| Crystal | Symmetry | Case | Functional | Remark | Net magnetic moment [μB per atom] | experiment |
|---|---|---|---|---|---|---|
| MnPd2In | No. 225 | at 2.5 GPa | rVV10+SOC | - | 1.0 | - |
| CsUZrTe5 | No. 51 | +1.5% shear strain between [001] and [010] | HISS | doubtful | 0.3 | - |
| EuAgP4O12 | P21/c | - | r²SCAN | - | 0.3 | - |
| CuCdAlS3 | No. 8 | - | r²SCAN | - | 0.0 | - |
| LiZr63 | No. 229 | - | r²SCAN | the magnetic order is undecided | 0.0 | - |
| Zn2GaO2N | P63mc | - | HSE06 | - | 0.0 | - |
| LaZn2PN4 | I-42m | - | r2SCAN+rVV10 | - | 0.0 | - |
| ScAlSi | No. 63 | - | GGA-PBEsol | - | 0.0 | - |
| Fe4IrAl5 | No. 123 | - | MGGAC | - | 0.8 | - |
| MnRuBr6 | No. 12 | on the lattice of CuRuBr6 | vdW-DF2 | - | 0.7 | - |
| Am2Nb2O7 | No. 36 | - | r²SCAN | - | 0.0 | - |
| MnCo5Al6 | No. 65 | - | r²SCAN | - | 0.1 | - |
| Hf2CrIn | No. 123 | - | r²SCAN | - | 0.0 | - |
| Mg2Co2AgZn5 | No. 127 | - | r²SCAN | - | 0.0 | - |
| CaBiNiO(PO4)2 | No. 62 | - | r2SCAN+U | - | 0.0 | - |
| Al2ZrN3 | No. 36 | - | r²SCAN | - | 0.0 | - |
| Ni2CuC2 | No. 164 | - | r2SCAN+rVV10 | the magnetic order is undecided | 0.3 | - |
| Sr6Ca2Mn3Fe5O24 | No. 3 | - | r2SCAN+U | - | 0.6 | - |
| LiOsO3 | No. 167 | - | r²SCAN | - | 0.0 | - |
| Nd3Ni13B2 | No. 191 | - | optB88-vdW | 4f moments left out | 0.1 | Nd3Ni13B2 (phase not stated): saturation moment per atom 0.381 μB (4.2 K, at 9 T) |
| Cs2LiVI6 | No. 164 | +3% uniaxial strain along [0001], other dimensions held | vdW-DF2 | - | 0.2 | - |
| ZrTi2Rh3 | No. 123 | - | r²SCAN | - | 0.0 | - |
| MgMoO4 | No. 2 | - | r²SCAN | - | 0.0 | - |
| Bi3V16O32 | No. 1 | - | r2SCAN+U | the magnetic order is undecided | 0.5 | - |
| Fe5AlS8 | No. 216 | - | GGA-PBEsol | - | 0.0 | - |
| UTeS | No. 62 | - | r²SCAN | - | 0.0 | saturation moment per atom 0.54 μB (5 K, magnetisation) |
| CrMnGaC | No. 160 | - | r²SCAN | - | 0.0 | - |
| DyPtSb | No. 119 | - | GGA-PBEsol | - | 0.0 | - |
| TiAuAg | No. 107 | - | GGA-PBEsol | - | 0.1 | - |
| Lu2AcS4 | Cmcm | - | r²SCAN | - | 0.0 | - |
| KZrTe2 | No. 160 | - | r2SCAN+rVV10 | - | 0.0 | - |
| TlTaF8 | Cmmm | - | r2SCAN+rVV10 | - | 0.0 | - |